Q: What does r2SCAN+rVV10 give for CdAt2 (space group P-3m1)?
A: The energy above hull is 0.0 meV/atom, the density is 7.64 g/cm³ and the formation energy with spin-orbit coupling is -0.431 eV/atom.

Task: estimate the SevenNet-l3i5 (machine-learned potential) result for PdAgCu (space group P3m1).
Answer: lowest optical phonon at the zone centre (negative if imaginary) 64.84 cm⁻¹

Q: What does r2SCAN give for diamond-cubic Ge?
A: The vibrational free energy (50 K) is 35 meV/atom, the vibrational free energy (100 K) is 32 meV/atom, the vibrational free energy (200 K) is 14 meV/atom, the vibrational free energy (298 K) is -13 meV/atom, the vibrational free energy (600 K) is -139 meV/atom and the vibrational free energy (1000 K) is -366 meV/atom.

Q: What does r2SCAN with spin–orbit coupling give for K3La2BiS6 (space group C2/m)?
A: The valence spin splitting is 0.00 meV, the valence spin splitting coefficient α is 0.00 eV Å, the conduction spin splitting is 0.00 meV and the conduction spin splitting coefficient α is 0.00 eV Å.

Task: estimate the r2SCAN result for Na3B6O10Br (space group Pnma) (remark: has imaginary modes).
Answer: most imaginary phonon frequency -33 cm-1 and highest phonon frequency 1499 cm-1

Task: estimate the optB88-vdW result for KLiTe (space group P4/nmm).
Answer: mean electron effective mass 0.25 m_e

Q: What does r2SCAN give for TlSr2SbO6 (space group P21/c)?
A: The electron density of states mass is 0.48 m_e, the effective density of conduction states at 300 K is 8.4e+18 per cm³, the distance to the next conduction band is 2.14 eV, the hole mass is 3.4 m_e, the hole density of states mass is 5.1 m_e and the effective density of valence states at 300 K is 2.9e+20 per cm³.

Q: What does r2SCAN+rVV10 give for CaAuSb (space group R3m)?
A: The colour CIELAB (L*) is 73, the colour CIELAB (a*) is -2, the colour CIELAB (b*) is 1 and the colour CIELAB (C*) is 2.

Task: estimate the PET-OMAD-S+D3(BJ) (machine-learned potential) result for cubic InN (-2.4% biaxial strain in the (001) plane).
Answer: mean lattice thermal conductivity at 300 K 96.63 W/(m K), lattice thermal conductivity across the c axis at 300 K 93.54 W/(m K), lattice thermal conductivity along the c axis at 300 K 102.8 W/(m K) and mean lattice thermal conductivity at 300 K with a single isotope of each element 97.45 W/(m K)
In experiments on unstrained InN (P63mc), the thermal conductivity is 1.2 W/(cm K) and the thermal conductivity is 120 W/(m K) (295 K).

Task: estimate the r2SCAN+rVV10 result for Ca3AlAs3 (space group Cmce).
Answer: nearest neighbours (Al–As) 2.44 Å and nearest neighbours (Ca–As) 2.93 Å

Q: What does r2SCAN give for L21 Ni2MnIn?
A: The electrons per atom (filled shells, Ni 3d) is 8.9, the band centre from the Fermi level (filled shells, Ni 3d) is -2.09 eV, the electrons per atom (filled shells, Mn 3d) is 5.6, the band centre from the Fermi level (filled shells, Mn 3d) is -3.05 eV, the electrons per atom (filled shells, In 5s) is 1.3 and the band centre from the Fermi level (filled shells, In 5s) is -6.93 eV.

Q: What does r2SCAN give for the Cu_Hg defect in ordered Cd0.5Hg0.5Se0.25Te0.75 (space group Pmm2) (1 in 8)?
A: The lattice constant a is 4.522 Å, the lattice constant b is 9.072 Å, the lattice constant c is 6.414 Å, the mean distance from the doped site to its 4 nearest neighbours is 2.547 Å and the change in volume per atom is -2.438 %.

Task: estimate the r2SCAN result for Ba4Ag2Au (space group C2/m).
Answer: electrons per atom (filled shells, Ba 5p) 6.0, band centre from the Fermi level (filled shells, Ba 5p) -14.55 eV, electrons per atom (filled shells, Ag 4d) 9.9, band centre from the Fermi level (filled shells, Ag 4d) -4.93 eV, electrons per atom (filled shells, Au 5d) 9.8 and band centre from the Fermi level (filled shells, Au 5d) -4.83 eV

Q: What does PBEsol give for AgHg2GaS4 (space group I-42m)?
A: The elastic constant C44 is 25.16 GPa, the Poisson's ratio (Hill average) is 0.372, the longitudinal speed of sound in a polycrystal is 3.764 km/s, the transverse speed of sound in a polycrystal is 1.697 km/s and the elastic Debye temperature is 200.1 K.

Task: estimate the HSE06 result for TaS2BrCl (space group P-1).
Answer: theoretical band gap 2.39 eV

Q: What does r2SCAN with HSE06 band edges give for the v_Bi defect in Bi3Al5O12 (space group Ia-3d) (in the growth that favours it most) (remark: further charges may be stable)?
A: The formation energy with Fermi level at valence band top (charge -2) is 5.52 eV and the formation energy with Fermi level at valence band top (charge -3) is 6.45 eV.